{"formula": "Hg₃(AsO₄)₂", "sg": "#14", "xc": "DFT-r2SCAN", "cell volume per atom [A^3/atom]": 14.8, "observed": "volume = 14.58 Å³/atom (298 K, diffraction)"}
{"formula": "Rh (111)–zircon-type ZrSiO₄ (101) interface", "xc": "r²SCAN+rVV10", "remark": "this method failed a lab check: a work of adhesion's change between two substrates", "reversible work per unit area to separate the interface into two free surfaces [J m⁻²]": 1.35, "work of adhesion (capped at twice the metal surface energy) [J m⁻²]": 1.35, "contact angle [deg]": 120}
{"formula": "Sr₂NiPdGa₄", "sg": "#38", "xc": "DFT-r2SCAN", "bulk resistivity times mean free path along the axis where the product is largest [×10⁻¹⁶ Ω m²]": 25.1}
{"formula": "MnCoSi₂", "sg": "#4", "case": "(012) facet", "xc": "DFT-r2SCAN", "surface energy γ [J m⁻²]": 1.92}
{"formula": "La₂AuSb₄", "sg": "#115", "xc": "r²SCAN+rVV10", "volume-specific absorption cross-section σ_abs/V of a small sphere in H₂O (400–700 nm) [μm²/μm³]": 17, "volume-specific absorption cross-section σ_abs/V of a small sphere in H₂O (700–1350 nm) [μm²/μm³]": 7.7}
{"formula": "Tl2Ag2GeTe4", "sg": "Fmm2", "xc": "r²SCAN+rVV10", "formation energy from the elements [eV atom⁻¹]": -0.19}
{"formula": "Ni₃Al₁₅Ge₄", "sg": "#229", "xc": "DFT-r2SCAN", "CIELAB lightness": 84, "CIELAB red-green coordinate a*": 1, "b* value": 0.00, "chroma (C*ab)": 1}
{"formula": "a-GeO₂", "case": "F_O, avg. over sites, EF = 0 at the VBM, F₂ and O₂ molecule references", "xc": "DFT-r2SCAN", "remark": "the same calculation in HSE06 failed its lab check; a learned potential made the glass", "formation energy for q = +1 [eV]": -2.25, "formation energy for q = 0 [eV]": 0.70, "formation energy for q = -1 [eV]": 3.44}
{"formula": "TiSi2-type RuAl₂", "case": "Al diffusion via vacancies, path: the easiest", "xc": "r²SCAN on a learned potential's paths", "diffusion energy barrier [eV]": 0.51}
{"formula": "PdPt₁₂Zn₃", "sg": "#123", "xc": "DFT-r2SCAN", "ε2^inter(0.5 eV)": 123, "ε2^inter(0.75 eV)": 96, "ε2^inter(1 eV)": 69, "ε2^inter(1.25 eV)": 42, "ε2^inter(1.5 eV)": 33, "ε2^inter(2 eV)": 21}
{"formula": "Si₃CGe₂", "sg": "#20", "case": "V_Si⁰ (next to 1 C), 24-atom host supercell, chemical potentials taken from the elemental phases", "xc": "vdW-DF3-opt2", "remark": "doubtful: it includes the strain energy of another functional's geometry", "formation energy [eV]": 2.12}
{"formula": "KPdPu₂Se₄", "sg": "#63", "xc": "r²SCAN+rVV10", "Pd–Se nearest-neighbor distance [Å]": 2.50, "Pu–Se nearest-neighbor distance [Å]": 2.86, "K–Se nearest-neighbor distance [Å]": 3.21}
{"formula": "zinc-blende CdS", "case": "Taᵢ, growth conditions most conducive to defect formation", "xc": "r²SCAN with HSE06 band edges", "remark": "further charges may be stable", "defect formation energy at mid-gap [eV]": 3.14}
{"formula": "Y₂Ag₅F₁₂", "sg": "#12", "xc": "DFT-r2SCAN", "density ρ [g/cc]": 5.25}
{"formula": "junction between GaAs₁₋ₓSbₓ (x = 0.75) and Al₀.₆₈₇₅Ga₀.₃₁₂₅As₀.₆₂₅Sb₀.₃₇₅, pseudomorphic on InP(001)", "xc": "HSE06 with spin–orbit coupling", "conduction band offset Ec(second layer) − Ec(first layer) [eV]": 0.272, "valence band offset Ev(first layer) − Ev(second layer) [eV]": 0.616, "calculated Eg(first layer) [eV]": 0.634, "calculated Eg(second layer) [eV]": 1.522}
{"formula": "SrMnO3", "sg": "C2221", "case": "at 600 K", "xc": "r²SCAN+U", "κ_lat [W/(m K)]": 2.1, "isotopically pure lattice thermal conductivity [W/(m K)]": 2.1, "lattice thermal conductivity κL for 100 nm grains [W/(m K)]": 2.0, "lattice thermal diffusivity [mm²/s]": 0.63, "volumetric heat capacity at constant volume [MJ/(m³ K)]": 3.30, "heat-capacity-weighted anharmonic linewidth (% of frequency)": 6.0}
{"formula": "YTiCu2Pd4", "sg": "Pmm2", "xc": "SevenNet-l3i5 (machine-learned potential)", "remark": "doubtful: it relaxed to a cell whose proportions differ from the given one's by over 8%", "aggregate shear-wave velocity VS [km/s]": 1.514, "elastic Debye temperature θD [K]": 203.0}
{"formula": "Fm-3m ErSb(100) on Fd-3m Ge(110), fit 2", "xc": "r²SCAN+rVV10", "shortest distance across the interface [Å]": 2.70, "interface dipole potential step ΔV [eV]": -0.438}
{"formula": "InGeSe", "sg": "R-3m", "case": "interstitial H, in the growth that favours it most", "xc": "r²SCAN+rVV10 with HSE06 band edges", "formation energy at the VBM for charge state +1 [eV]": 1.35, "formation energy at the VBM for charge state -1 [eV]": 2.22}
{"formula": "SrMgGe₂O₆", "sg": "#15", "xc": "DFT-r2SCAN", "dE_g/dP [meV/GPa]": 27.4, "calculated volumetric deformation potential of the energy gap [eV]": -1.77, "bulk modulus −V(∂P/∂V) [GPa]": 64.6}
{"formula": "AcTeI", "sg": "#59", "xc": "DFT-HSE06", "calculated bandgap [eV]": 2.82}
{"formula": "Ti₂IrNi₃", "sg": "#166", "xc": "AM05", "N(E) within ~0.2 eV of EF [states/eV per atom]": 1.268}
{"formula": "bcc Mo", "case": "(111) biaxial strain, ε∥ = +1.6%, ε⊥ = 0", "xc": "DFT-r2SCAN", "phonon-limited basal-plane resistivity at 300 K [uOhm cm]": 6.152, "phonon-limited resistivity along the c axis at 300 K [uOhm cm]": 6.129, "electron-phonon mass enhancement parameter λ": 0.440, "300 K electron mean free path [nm]": 12.27, "observed": "unstrained Mo (Im-3m): resistivity = 5.2 μΩ cm (293 K), electron–phonon coupling constant = 0.41 (by McMillan's formula, inverted McMillan formula from Tc and the Debye temperature); unstrained Mo (bcc, Im-3m): resistivity = 5.2 μΩ cm (273 K)"}
{"formula": "V₄CrAl", "sg": "#10", "xc": "DFT-r2SCAN", "Al quadrupolar coupling magnitude [MHz]": 3.79, "highest NQR transition frequency for Al [MHz]": 1.14}
{"formula": "Ta2FeAl3", "sg": "P63/mmc", "xc": "DFT-r2SCAN", "Ta 5d PDOS at EF (states/eV/Ta atom)": 0.50, "Fe 3d PDOS at EF (states/eV/Fe atom)": 0.63, "Al 3p PDOS at EF (states/eV/Al atom)": 0.11}
{"formula": "Sr₂Rh₃IrSb₄", "sg": "#115", "xc": "DFT-r2SCAN", "DOS(EF) (with SOC) [per eV per atom]": 0.49}
{"formula": "InS", "sg": "R-3m", "xc": "HSE06 with spin–orbit coupling", "S (undoped, 900 K) [μV K⁻¹]": -384}
{"formula": "Bi3Sb", "sg": "R3m", "xc": "r²SCAN+rVV10", "CIELAB lightness": 91, "CIELAB red-green coordinate a*": -2, "b* value": -1, "chroma (C*ab)": 2}
{"formula": "LiGdS₂", "sg": "#166", "xc": "DFT-r2SCAN", "m* of holes parallel to the (001) plane [m₀]": 2.4, "effective mass of holes in the c direction [m₀]": 0.50}
{"formula": "NaPbSeI", "sg": "#160", "xc": "DFT-r2SCAN", "cell volume per atom [A^3/atom]": 31.8}
{"formula": "C5H7I3N2", "sg": "P-1", "xc": "r²SCAN+rVV10", "distance to the convex hull [meV/atom]": 168, "cohesive energy (E_coh) [eV atom⁻¹]": 4.19, "density ρ [g/cc]": 2.96, "formation energy per atom including spin-orbit coupling [eV atom⁻¹]": -0.142}
{"formula": "CaSn₂F₆", "sg": "#2", "case": "La_Ca, growth conditions most conducive to defect formation", "xc": "r²SCAN+rVV10 with HSE06 band edges", "formation energy at the VBM for charge state +1 [eV]": -1.65, "formation energy at the VBM for charge state 0 [eV]": 1.61, "formation energy at the VBM for charge state -1 [eV]": 5.61}